First-principles data

Q: What does r²SCAN+rVV10 give for the (001) Sc2Bi surface (P4/nmm, No. 129)?
A: The WF is 3.03 eV.

Task: estimate the r²SCAN result for VCo7 (P-6m2, No. 187).
Answer: magnetic moment 1.12 μB/atom

Q: What does r²SCAN give for Sc2Pd3Sn2 (R3m, No. 160)?
A: The reflectance at 450 nm is 38 %, the reflectance at 550 nm is 44 %, the reflectance at 633 nm is 52 % and the reflectance at 650 nm is 51 %.

Task: estimate the HSE06 result for SrLa3MgGaO8 (Amm2, No. 38).
Answer: theoretical VBM–CBM gap 4.29 eV

Q: What does r²SCAN+SOC give for In3AuAl3Ge2 (P-62m, No. 189) (biaxially strained by +1.2% in the (10-10) plane)?
A: The near-Fermi-level density of states (DOS, window half-width ≈ 0.2 eV) is 0.338 states/eV per atom.

Task: estimate the r²SCAN result for In4GaP3As2 (Imm2).
Answer: effective mass of electrons 0.05 m₀

Task: estimate the r²SCAN result for K3Tl(SeO3)2 (P-3, No. 147).
Answer: conduction-band effective mass parallel to the ab plane 1.2 m₀ and electron effective mass along c 1.2 m₀

Task: estimate the r²SCAN+rVV10 result for RbMgZnBr5 (C2/c, No. 15).
Answer: energy spacing of the two uppermost valence bands 0.00 eV

Task: estimate the r²SCAN result for Y2Rh5SnB2 (P4/mbm, No. 127).
Answer: shortest Rh–B bond length 2.25 Å, shortest Y–B bond length 2.74 Å and shortest Rh–Sn bond length 2.78 Å

Task: estimate the GGA-PBEsol result for Ca5Mg (P4/mmm, No. 123).
Answer: near-Fermi-level density of states (DOS, window half-width ≈ 0.2 eV) 1.221 states/eV per atom, arithmetic mean of the Voigt and Reuss shear moduli 8.72 GPa, VRH Young's modulus 22.84 GPa, elastic modulus C11 32.71 GPa, elastic modulus C12 9.38 GPa and elastic modulus C13 18.56 GPa

Task: estimate the r²SCAN result for Rh4Be3Si (I4/mmm, No. 139).
Answer: magnetic moment 0.00 μB/atom

In the lab, LaPd3B (Pm-3m) shows a volume of 15.13 Å³/atom (diffraction).
Task: estimate the PET-OMat-S (machine-learned potential) result for LaPd3B (Pm-3m, No. 221).
Answer: cell volume per atom 17.2 Å³/atom

Q: What does r²SCAN+rVV10 give for Pbcm PbO(100) on I4/mmm Na2HgO2(001)?
A: The work of separation per unit area is 0.26 J/m^2, the minimum interfacial distance is 3.12 Å and the interface dipole Δ is 0.42 eV.

As measured, Cs2NaCeCl6 (Fm-3m) has an optical gap of 3.52 eV (nanostructure, UV-vis absorption).
Q: What does HSE06 give for Cs2NaCeCl6 (Fm-3m, No. 225)?
A: The theoretical VBM–CBM gap is 4.84 eV.

When unstrained NbC0.5 (alloy, orthorhombic) is measured, the band gap is 0 eV (a metal, no gap).
Task: estimate the HSE06 result for beta-Nb2C (P-31m, No. 162) (under +2.25% shear between [11-20] and [1-100]).
Answer: theoretical VBM–CBM gap 0.00 eV

Q: What does GGA-PBEsol give for the (10-10) Nb2CP MAX phase surface?
A: The WF is 4.37 eV.

Q: What does r²SCAN give for Cu3Si (Fm-3m, No. 225)?
A: The unscreened plasma energy of the conduction electrons is 7.90 eV, the lowest plasmon energy ħω_pl is 1.72 eV, the width of the transparency window above the plasmon is 0.00 eV, the absorptance averaged over the solar spectrum in the opaque limit is 33 %, the T_lum (film thickness 10 nm) is 26 % and the avg. Im ε_inter for λ from 800 to 2500 nm is 2.4.

Task: estimate the r²SCAN with HSE06 band edges result for the Va_O defect in LuBiO3 (C2/c, No. 15) (on the 8f position with (x, y, z) = (0.15, 0.04, 0.83)) (remark: further charges may be stable).
Answer: charge-state transition level (2+/0) referenced to the VBM 2.92 eV, charge-state transition level (2+/0) under the CBM 1.18 eV, charge-state transition level (0/2−) referenced to the VBM 3.30 eV and charge-state transition level (0/2−) under the CBM 0.80 eV

Q: What does r²SCAN+rVV10 give for hexagonal GaN(10-10) covered by Pt(100) (remark: this method failed a lab check: work of separation)?
A: The work of separation per unit area is 2.95 J/m^2.

Task: estimate the r²SCAN+U+rVV10 result for Mg3CoCl8 (R-3m, No. 166) (remark: without LO-TO splitting).
Answer: maximum zone-center phonon frequency (no LO-TO splitting) 366 1/cm

Task: estimate the r²SCAN result for GdCu2O4 (C2/c, No. 15).
Answer: mean Bader atomic volume of gadolinium 13.7 Å3, mean Bader atomic volume of copper 9.3 Å3 and mean Bader atomic volume of oxygen 11.4 Å3

Q: What does r²SCAN give for 211 MAX phase V2AlC?
A: The r2SCAN square-wire resistivity ρ (w = 8 nm, T = 300 K, any SOC correction included) is 22.0 μΩ cm, the electron Drude lifetime τD at T = 300 K from r2SCAN, with spin–orbit correction if any is 15.6 fs, the ρph(77 K) from Ziman's formula (r2SCAN, with any SOC correction) is 1.08 μΩ cm, the ħω_p (r2SCAN, incl. any SOC correction) is 4.11 eV, the d ln ρe-ph/dT at T = 300 K (r2SCAN, SOC-corrected where applicable) is 0.458 % per K and the ratio of worst-direction to best-direction resistivity in r2SCAN, after any SOC correction is 4.44.

Q: What does optPBE-vdW give for RhGa (P2_13, No. 198) (biaxially strained by +2% in the (001) plane)?
A: The elastic strain energy is 7.897 meV per atom and the direction-averaged in-plane stress σip (positive for tension) is 4.396 GPa.

Q: What does r²SCAN give for SrRh2GaSn (P4/nmm, No. 129)?
A: The worst-axis resistivity scaling figure of merit ρ0 × λ is 27.5 ×10⁻¹⁶ Ω m².